DFT results

Calculations on GaBAs2 (P-4m2, No. 115) with PBEsol yield a volume of 17.8 Å³ per atom. Calculations on LuCoIr2B2 (Cmmm, No. 65) with r²SCAN yield a volume of 12.2 Å³ per atom. Calculations on NiCu3 (Pmmm) with RPBE yield a volume of 12.1 Å³ per atom. With revPBE, we obtain for L11 PtCu a volume of 14.3 Å³ per atom. With r²SCAN, we obtain for LiZnNb3O9 (Cc) a volume of 11.6 Å³ per atom. Calculations on Sr2Y5As5 (I4/mmm) with r²SCAN yield a volume of 29.7 Å³ per atom. Calculations on B2 MgY (Pm-3m) (+1.6% uniaxial strain along [110]) with r²SCAN yield a volume of 28.0 Å³ per atom. When unstrained MgY (Pm-3m) is measured, the volume is 27.20 Å³/atom (diffraction). Calculations on NaCaIBr2 (Cmcm) with r2SCAN+rVV10 yield a volume of 31.4 Å³ per atom. With r²SCAN, we obtain for RhTi4N3 (R-3m, No. 166) a volume of 10.9 Å³ per atom. Calculations on KMn(CO3)F (P-6c2, No. 188) with r²SCAN yield a volume of 13.6 Å³ per atom. With r²SCAN, we obtain for RuTeSe (P213) a volume of 20.0 Å³ per atom. With r²SCAN, we obtain for HoAg2Al (Fm-3m) a volume of 19.3 Å³ per atom.